Q: What does r²SCAN+D4 give for orthorhombic CdSb₂O₄ (space group Pbcn, #60)?
A: The total magnetic moment per atom is 0.00 μ_B/atom.

In experiments on Sn (I41/amd), the volume is 27.06 Å³/atom (298 K, diffraction).
Task: estimate the PBE+D3(BJ) result for β-Sn (space group I41/amd).
Answer: V/N 27.2 Å³/atom

Task: estimate the rev-vdW-DF2 result for Ti3Sn4Ge2F24 (space group P21/c).
Answer: ρ 4.13 g/cm3 and decomposition energy (negative if stable) -1 meV per atom

Q: What does PET-MAD-S 1.6 (machine-learned potential) give for tetragonal HfZrN₂ (space group P4/mmm, #123) (-3% (001) biaxial strain) (remark: without LO-TO splitting)?
A: The highest phonon wavenumber at q = 0 (without LO–TO splitting) is 572 cm-1.

Q: What does r²SCAN give for ZrTiNb2N4 (space group I-4m2)?
A: The V/N is 10.8 Å³/atom.

Task: estimate the GGA-PBEsol result for rhombohedral ZrTiC (space group R3m, #160).
Answer: D(E) averaged from about 0.2 eV below to about 0.2 eV above EF 0.530 states/eV per atom, mean carrier speed at the Fermi energy 3.292 10⁵ m/s, G_VRH 79.81 GPa, VRH Young's modulus 199.8 GPa, elastic stiffness constant C11 293.7 GPa and elastic stiffness constant C12 71.02 GPa

Task: estimate the PET-OMAD-S (machine-learned potential) result for rhombohedral YTlTe₂ (space group R3̄m, #166).
Answer: average lattice thermal conductivity at room temperature 1.138 W/(m K), phonon thermal conductivity κph in the plane normal to c at room temperature 1.153 W/(m K), c-axis phonon thermal conductivity κph at room temperature 1.108 W/(m K) and average lattice thermal conductivity of the isotopically pure crystal at room temperature 1.139 W/(m K)

Task: estimate the GGA-PBEsol result for trigonal AuPd₂In (space group P3m1, #156).
Answer: directionally averaged resistivity–mean free path product 10.80 10⁻¹⁶ Ω m², in-plane ρ0 × λ (⊥ c) 9.596 10⁻¹⁶ Ω m², ρ0λ along c 14.44 10⁻¹⁶ Ω m², polycrystalline Poisson's ratio ν (Hill average) 0.413, aggregate compressional wave velocity VP 3.695 km/s and transverse wave speed cT in a polycrystalline solid 1.421 km/s